hybrid DFT (HSE06) predicts that IrSe2 (iridium(IV) selenide) (space group P-1) has a calculated least direct gap of 1.05 eV, a calculated band gap with spin-orbit coupling of 0.79 eV and a calculated least direct gap with spin-orbit coupling of 1.03 eV. Experiment gives IrSe2 (orthorhombic, Pnma) an optical gap of 1.0 eV (polycrystal, p-type, approximate value).

DFT (PBEsol) predicts that CaSiSeO6 (space group P312) has a lowest optical phonon at the zone centre (negative if imaginary) of 188.8 cm⁻¹, a mean electronic relative permittivity of 3.594, a long-wavelength refractive index (mean over directions) of 1.896 and a birefringence (extraordinary less ordinary index) of -0.190.

hybrid DFT (HSE06) predicts that chromium replacing zinc in Zn2Si2AsP3 (space group C2) has a transition level above valence band (+1/0) of 0.26 eV, a transition level below conduction band (+1/0) of 1.64 eV, a transition level above valence band (0/-1) of 1.39 eV and a transition level below conduction band (0/-1) of 0.51 eV.

r²SCAN + spin-orbit coupling gives VRhPt4 intermetallic (space group Cmc21) an orbital moments (spins along a, V) of 0.011 μB.

r²SCAN shifted to the HSE06 gap gives CrPtGeO6 (space group P42nm) a calculated onset above band gap of 0.02 eV, an onset of direct absorption at 10 per μm of 1.60 eV, a direct absorption at 589 nm of 43 per μm and an efficiency of an ideal solar cell 0.5 μm thick by direct absorption of 30.5 %.

DFT (r2SCAN) predicts that the yttrium nickel rhodium phosphide Y2Ni3RhP4 (space group P-4m2) has a plasma frequency of 3.44 eV, a rms Fermi velocity of 4.31 ×10⁵ m/s, a resistivity times mean free path of 19.9 ×10⁻¹⁶ Ω m², a lowest plasma frequency of 2.62 eV, a highest plasma frequency of 3.78 eV and a resistivity times mean free path along best axis of 15.7 ×10⁻¹⁶ Ω m².

DFT (r2SCAN) gives UAl3 (space group Pm-3m) (+2.25% uniaxial strain along [001], other dimensions held) (remark: not the ground state; doubtful) a mean Fermi velocity of 4.017 10⁵ m/s.

r²SCAN+rVV10 predicts that amorphous Ge19As17S33Se31 (remark: a learned potential made the glass) has a density of 3.557 g/cm³, a Young's modulus of 14.954 GPa, a mean coordination of 2.550, a mean bond length of 2.322 Å and a formation energy of -0.174 eV/atom.

r²SCAN+rVV10 predicts that Cd2K2SeS2 (space group C2/m) has a field gradient Vzz (K) of 2.79 ×10²¹ V/m², a field gradient's asymmetry (K) of 0.13, a quadrupole coupling size (K) of 4.07 MHz, a highest NQR line (K) of 2.04 MHz, a field gradient Vzz (Cd) of 5.61 ×10²¹ V/m² and a field gradient's asymmetry (Cd) of 0.29.

PBEsol+D3(BJ) predicts that the cesium cadmium arsenide CsCdAs (space group P4/nmm) has a volume of 28.4 Å³ per atom.

vdW-DF-C09 predicts that In4GaSb5 (space group I-4) has a volume of 34.0 Å³ per atom.

DFT (r2SCAN) gives a self-trapped electron in Ca3Si8P14 (space group P21/c) (remark: no self-trapped carrier was found) a trapping energy of 0.00 eV.

r²SCAN+U predicts that the barium tantalum vanadium oxide Ba4Ta3VO12 (space group Im-3m) has an elastic constant (C11) of 312 GPa, an elastic constant (C12) of 89.0 GPa and an elastic constant (C44) of 92.4 GPa.

DFT (r2SCAN) gives the calcium gallium phosphide Ca3GaP3 (space group Cmce) an electron density of states mass of 0.53 m_e, an effective density of conduction states at 300 K of 9.7e+18 per cm³, a distance to the next conduction band of 0.41 eV, a hole mass of 0.79 m_e, a hole density of states mass of 0.87 m_e and an effective density of valence states at 300 K of 2e+19 per cm³.

DFT (r2SCAN) predicts that the (001) surface of Ba3Gd2O7 (space group I4/mmm) (ending in O over Ba) has a surface energy of 0.65 J/m².

r²SCAN+rVV10 gives amorphous Al0.78La0.22O1.5 (remark: a learned potential made the glass) an electronic dielectric constant of 3.13 and a static dielectric constant of 12.1.

DFT (r2SCAN) predicts that the chromium iridium boride Cr2IrB6 (space group Cmcm) has a net magnetic moment of 0.00 μB per atom.

r²SCAN+U predicts that the titanium vanadium oxide Ti2VO5 (space group C2/c) has a bulk modulus of 189 GPa.

r²SCAN+rVV10 gives the francium rubidium hydride Fr2Rb3H5 (space group C2/m) a mean Bader charge (Fr) of 0.76 e, a mean Bader charge (Rb) of 0.77 e and a mean Bader charge (H) of -0.76 e.

r²SCAN+rVV10 predicts that the thallium silver uranium telluride TlAgUTe3 (space group Cmcm) has a field gradient Vzz (Tl) of -2.60 ×10²¹ V/m², a field gradient's asymmetry (Tl) of 0.71, a field gradient Vzz (Ag) of -2.09 ×10²¹ V/m² and a field gradient's asymmetry (Ag) of 0.22.

DFT (r2SCAN) predicts that Ti4PN2S (space group P-6m2) has an absorption of a small sphere in water (400 to 700 nm) of 18 μm²/μm³ and an absorption of a small sphere in water (700 to 1350 nm) of 4.6 μm²/μm³.

HSE06+D3 predicts that LaCr3As3 (space group P21/m) has a formation energy of -0.71 eV per atom.

DFT (r2SCAN) gives La3Pd2Zn2Ge4 (space group Immm) a permittivity at 633 nm (ε1) of 8.4 and a permittivity at 633 nm (ε2) of 17.

hybrid DFT (HSE06) predicts that alpha-PbO2-type germanium oxide (sheared by +3.6% between the [001] and [010] axes) has a lowest optical phonon at the zone centre (negative if imaginary) of 189.8 cm⁻¹.

DFT (r2SCAN) gives Y4TiSi2O9F6 (space group Cmcm) a volume of 12.6 Å³ per atom. Experiment gives it a volume of 12.71 Å³/atom (diffraction).

DFT (r2SCAN) gives Pt12In3Sn intermetallic (space group P4/mmm) (remark: metallic, and in good metals electrons carry most of the heat) a bulk over shear modulus of 3.20, a longitudinal sound speed of 4.17 km/s, a transverse sound speed of 1.96 km/s, a mean sound speed of 2.20 km/s, a Debye temperature of 259 K and a minimum lattice thermal conductivity of 0.70 W/(m K).

r²SCAN+rVV10 gives cubic Laves phase MgCu2(100) grown on orthorhombic InGaN2(010) [wurtzite (10-10)] a shortest distance across of 1.97 Å and an interface dipole of -0.21 eV.

hybrid DFT (HSE06) predicts that C9H14ClNO4S2 (space group P-1) has a calculated band gap of 4.77 eV.

DFT (r2SCAN) predicts that the (0001) surface of ScAgGe (space group P-62m) (ending in Sc3Ge over Ag3Ge2) has a work function of 3.85 eV.

DFT (r2SCAN) gives Al4W29TiBaGe2B32 (space group Cmmm) a formation energy of -0.39 eV per atom.

DFT (r2SCAN) predicts that InGa3AlAs5 (space group R3m) has a lowest optical phonon at the zone centre (negative if imaginary) of 39.56 cm⁻¹.

hybrid DFT (HSE06) predicts that NASICON-type KZr2As3O12 has a calculated band gap of 6.28 eV.